Simulation summary

ZnSc2Se4 (Fd-3m, no. 227) by DFT-r2SCAN => heat capacity C_v at 50 K 53.2 J/(mol K), heat capacity C_v at 100 K 114.1 J/(mol K), heat capacity C_v at 200 K 154.7 J/(mol K), heat capacity C_v at 298 K 165.2 J/(mol K), heat capacity C_v at 600 K 172.2 J/(mol K), heat capacity C_v at 1000 K 173.6 J/(mol K)
SrAg2SiSe4 (I222) by r²SCAN+rVV10 => heat capacity C_v at 50 K 92.8 J/(mol K), heat capacity C_v at 100 K 143.2 J/(mol K), heat capacity C_v at 200 K 176.8 J/(mol K), heat capacity C_v at 298 K 188.0 J/(mol K), heat capacity C_v at 600 K 196.0 J/(mol K), heat capacity C_v at 1000 K 198.4 J/(mol K)
K2PdS2 (Immm) by DFT-r2SCAN => heat capacity C_v at 50 K 40.0 J/(mol K), heat capacity C_v at 100 K 80.0 J/(mol K), heat capacity C_v at 200 K 108.5 J/(mol K), heat capacity C_v at 298 K 117.0 J/(mol K), heat capacity C_v at 600 K 122.5 J/(mol K), heat capacity C_v at 1000 K 124.0 J/(mol K)
HfRh3B (Pm-3m, no. 221) by DFT-r2SCAN => heat capacity C_v at 50 K 39.0 J/(mol K), heat capacity C_v at 100 K 74.0 J/(mol K), heat capacity C_v at 200 K 97.5 J/(mol K), heat capacity C_v at 298 K 108.0 J/(mol K), heat capacity C_v at 600 K 119.5 J/(mol K), heat capacity C_v at 1000 K 122.5 J/(mol K)
AgMgNiF6 (C2/c, no. 15) by r²SCAN+U => heat capacity C_v at 50 K 32.4 J/(mol K), heat capacity C_v at 100 K 88.2 J/(mol K), heat capacity C_v at 200 K 160.2 J/(mol K), heat capacity C_v at 298 K 189.9 J/(mol K), heat capacity C_v at 600 K 215.1 J/(mol K), heat capacity C_v at 1000 K 220.5 J/(mol K)
Ca2HfTiO6 (P21/c, no. 14) by DFT-r2SCAN => heat capacity C_v at 50 K 25 J/(mol K), heat capacity C_v at 100 K 80 J/(mol K), heat capacity C_v at 200 K 159 J/(mol K), heat capacity C_v at 298 K 197 J/(mol K), heat capacity C_v at 600 K 234 J/(mol K), heat capacity C_v at 1000 K 243 J/(mol K)
calcium hydrogen difluoride (Ca(HF2)2) (Fddd, no. 70) by DFT-r2SCAN => heat capacity C_v at 50 K 23.1 J/(mol K), heat capacity C_v at 100 K 60.2 J/(mol K), heat capacity C_v at 200 K 94.5 J/(mol K), heat capacity C_v at 298 K 111.3 J/(mol K), heat capacity C_v at 600 K 143.5 J/(mol K), heat capacity C_v at 1000 K 160.3 J/(mol K)
Hf4TiC5 (I4/m, no. 87) by DFT-r2SCAN => heat capacity C_v at 50 K 27 J/(mol K), heat capacity C_v at 100 K 78 J/(mol K), heat capacity C_v at 200 K 145 J/(mol K), heat capacity C_v at 298 K 186 J/(mol K), heat capacity C_v at 600 K 230 J/(mol K), heat capacity C_v at 1000 K 242 J/(mol K)
ScSbO4 (P21/c, no. 14) by DFT-r2SCAN => heat capacity C_v at 50 K 10.2 J/(mol K), heat capacity C_v at 100 K 37.8 J/(mol K), heat capacity C_v at 200 K 83.4 J/(mol K), heat capacity C_v at 298 K 109.8 J/(mol K), heat capacity C_v at 600 K 136.8 J/(mol K), heat capacity C_v at 1000 K 144.6 J/(mol K)
Sr4AlRuO8 (Cmmm, no. 65) by DFT-r2SCAN => heat capacity C_v at 50 K 43 J/(mol K), heat capacity C_v at 100 K 126 J/(mol K), heat capacity C_v at 200 K 231 J/(mol K), heat capacity C_v at 298 K 281 J/(mol K), heat capacity C_v at 600 K 329 J/(mol K), heat capacity C_v at 1000 K 342 J/(mol K)
ZnWN2 (P63mc, no. 186) by DFT-r2SCAN => heat capacity C_v at 50 K 11.2 J/(mol K), heat capacity C_v at 100 K 30.0 J/(mol K), heat capacity C_v at 200 K 56.0 J/(mol K), heat capacity C_v at 298 K 72.4 J/(mol K), heat capacity C_v at 600 K 90.8 J/(mol K), heat capacity C_v at 1000 K 96.4 J/(mol K)
K2NaInCl6 (P21/c, no. 14) by r²SCAN+rVV10 => heat capacity C_v at 50 K 96 J/(mol K), heat capacity C_v at 100 K 176 J/(mol K), heat capacity C_v at 200 K 225 J/(mol K), heat capacity C_v at 298 K 238 J/(mol K), heat capacity C_v at 600 K 246 J/(mol K), heat capacity C_v at 1000 K 248 J/(mol K)
erbium stannate pyrochlore (Er2Sn2O7) by DFT-r2SCAN => heat capacity C_v at 50 K 38 J/(mol K), heat capacity C_v at 100 K 94 J/(mol K), heat capacity C_v at 200 K 172 J/(mol K), heat capacity C_v at 298 K 212 J/(mol K), heat capacity C_v at 600 K 255 J/(mol K), heat capacity C_v at 1000 K 267 J/(mol K)
InWO4 (P21/c, no. 14) by r²SCAN+U => heat capacity C_v at 50 K 18.0 J/(mol K), heat capacity C_v at 100 K 48.6 J/(mol K), heat capacity C_v at 200 K 91.8 J/(mol K), heat capacity C_v at 298 K 115.2 J/(mol K), heat capacity C_v at 600 K 138.6 J/(mol K), heat capacity C_v at 1000 K 145.8 J/(mol K)
KAlP4O12 (C2/m, no. 12) by DFT-r2SCAN => heat capacity C_v at 50 K 45 J/(mol K), heat capacity C_v at 100 K 110 J/(mol K), heat capacity C_v at 200 K 211 J/(mol K), heat capacity C_v at 298 K 277 J/(mol K), heat capacity C_v at 600 K 378 J/(mol K), heat capacity C_v at 1000 K 419 J/(mol K)
indium monotelluride (InTe) (R3m, no. 160) by r²SCAN+rVV10 => heat capacity C_v at 50 K 25.8 J/(mol K), heat capacity C_v at 100 K 40.0 J/(mol K), heat capacity C_v at 200 K 47.0 J/(mol K), heat capacity C_v at 298 K 48.6 J/(mol K), heat capacity C_v at 600 K 49.6 J/(mol K), heat capacity C_v at 1000 K 49.8 J/(mol K); vs lab value: InTe (I4/mcm): heat capacity 50.68 J/(mol K) (298.15 K, adiabatic calorimetry)
Ga2AlAsTe3 (Cm, no. 8) by r²SCAN+rVV10 => heat capacity C_v at 50 K 65.8 J/(mol K), heat capacity C_v at 100 K 115.5 J/(mol K), heat capacity C_v at 200 K 153.3 J/(mol K), heat capacity C_v at 298 K 164.5 J/(mol K), heat capacity C_v at 600 K 172.2 J/(mol K), heat capacity C_v at 1000 K 173.6 J/(mol K)
Cs3BiSe3 (P213, no. 198) by r²SCAN+rVV10 => heat capacity C_v at 50 K 115.5 J/(mol K), heat capacity C_v at 100 K 152.6 J/(mol K), heat capacity C_v at 200 K 168.0 J/(mol K), heat capacity C_v at 298 K 171.5 J/(mol K), heat capacity C_v at 600 K 173.6 J/(mol K), heat capacity C_v at 1000 K 174.3 J/(mol K)
Sr6FeIr2O12 (C2/m, no. 12) by r²SCAN+U => heat capacity C_v at 50 K 90 J/(mol K), heat capacity C_v at 100 K 227 J/(mol K), heat capacity C_v at 200 K 374 J/(mol K), heat capacity C_v at 298 K 437 J/(mol K), heat capacity C_v at 600 K 498 J/(mol K), heat capacity C_v at 1000 K 514 J/(mol K)
CuCoV4O12 (P1, no. 1) by r²SCAN+U => heat capacity C_v at 50 K 59 J/(mol K), heat capacity C_v at 100 K 151 J/(mol K), heat capacity C_v at 200 K 266 J/(mol K), heat capacity C_v at 298 K 328 J/(mol K), heat capacity C_v at 600 K 405 J/(mol K), heat capacity C_v at 1000 K 432 J/(mol K)
Ca5FeO6 (C2/m, no. 12) by r²SCAN+U => heat capacity C_v at 50 K 24 J/(mol K), heat capacity C_v at 100 K 101 J/(mol K), heat capacity C_v at 200 K 208 J/(mol K), heat capacity C_v at 298 K 251 J/(mol K), heat capacity C_v at 600 K 286 J/(mol K), heat capacity C_v at 1000 K 294 J/(mol K)
ScNbCo2Bi2 (Pmn21, no. 31) by DFT-r2SCAN => heat capacity C_v at 50 K 39.0 J/(mol K), heat capacity C_v at 100 K 91.2 J/(mol K), heat capacity C_v at 200 K 130.2 J/(mol K), heat capacity C_v at 298 K 140.4 J/(mol K), heat capacity C_v at 600 K 147.0 J/(mol K), heat capacity C_v at 1000 K 148.8 J/(mol K)
Sr2PtRuO6 (C2/m, no. 12) by DFT-r2SCAN => heat capacity C_v at 50 K 39 J/(mol K), heat capacity C_v at 100 K 95 J/(mol K), heat capacity C_v at 200 K 165 J/(mol K), heat capacity C_v at 298 K 199 J/(mol K), heat capacity C_v at 600 K 234 J/(mol K), heat capacity C_v at 1000 K 244 J/(mol K)
Nb2Al (P42/mnm) by DFT-r2SCAN => heat capacity C_v at 50 K 12.9 J/(mol K), heat capacity C_v at 100 K 38.7 J/(mol K), heat capacity C_v at 200 K 61.2 J/(mol K), heat capacity C_v at 298 K 68.1 J/(mol K), heat capacity C_v at 600 K 72.9 J/(mol K), heat capacity C_v at 1000 K 74.1 J/(mol K)
gadolinium pyrogermanate (Gd2Ge2O7) (P41212, no. 92) by DFT-r2SCAN => heat capacity C_v at 50 K 37 J/(mol K), heat capacity C_v at 100 K 97 J/(mol K), heat capacity C_v at 200 K 169 J/(mol K), heat capacity C_v at 298 K 208 J/(mol K), heat capacity C_v at 600 K 252 J/(mol K), heat capacity C_v at 1000 K 266 J/(mol K)
B13N2 (C2/m, no. 12) by DFT-r2SCAN => heat capacity C_v at 50 K 3 J/(mol K), heat capacity C_v at 100 K 18 J/(mol K), heat capacity C_v at 200 K 84 J/(mol K), heat capacity C_v at 298 K 159 J/(mol K), heat capacity C_v at 600 K 288 J/(mol K), heat capacity C_v at 1000 K 339 J/(mol K)
Gd4Al4O11 (Pm, no. 6) by DFT-r2SCAN => heat capacity C_v at 50 K 49 J/(mol K), heat capacity C_v at 100 K 129 J/(mol K), heat capacity C_v at 200 K 272 J/(mol K), heat capacity C_v at 298 K 353 J/(mol K), heat capacity C_v at 600 K 437 J/(mol K), heat capacity C_v at 1000 K 460 J/(mol K)
barium dodecahydro-closo-dodecaborate (BaB12H12) (P31c, no. 159) by DFT-r2SCAN => heat capacity C_v at 50 K 38 J/(mol K), heat capacity C_v at 100 K 62 J/(mol K), heat capacity C_v at 200 K 125 J/(mol K), heat capacity C_v at 298 K 220 J/(mol K), heat capacity C_v at 600 K 410 J/(mol K), heat capacity C_v at 1000 K 510 J/(mol K)
PbSeO3 (P21/m) by r²SCAN+rVV10 => heat capacity C_v at 50 K 36.5 J/(mol K), heat capacity C_v at 100 K 62.0 J/(mol K), heat capacity C_v at 200 K 87.0 J/(mol K), heat capacity C_v at 298 K 101.0 J/(mol K), heat capacity C_v at 600 K 117.0 J/(mol K), heat capacity C_v at 1000 K 121.5 J/(mol K)
CaV4O10 (Pmm2, no. 25) by r²SCAN+U => heat capacity C_v at 50 K 38 J/(mol K), heat capacity C_v at 100 K 108 J/(mol K), heat capacity C_v at 200 K 213 J/(mol K), heat capacity C_v at 298 K 270 J/(mol K), heat capacity C_v at 600 K 338 J/(mol K), heat capacity C_v at 1000 K 360 J/(mol K)
TeO2 (P-1) by r²SCAN+rVV10 => heat capacity C_v at 50 K 12.9 J/(mol K), heat capacity C_v at 100 K 28.2 J/(mol K), heat capacity C_v at 200 K 48.3 J/(mol K), heat capacity C_v at 298 K 59.1 J/(mol K), heat capacity C_v at 600 K 69.9 J/(mol K), heat capacity C_v at 1000 K 72.9 J/(mol K); vs lab value: TeO2 (P41212): heat capacity 63.9 J/(mol K) (298 K)
Zr3Ni3Sb4 (I-43d, no. 220) by DFT-r2SCAN => heat capacity C_v at 50 K 73 J/(mol K), heat capacity C_v at 100 K 165 J/(mol K), heat capacity C_v at 200 K 222 J/(mol K), heat capacity C_v at 298 K 236 J/(mol K), heat capacity C_v at 600 K 246 J/(mol K), heat capacity C_v at 1000 K 248 J/(mol K)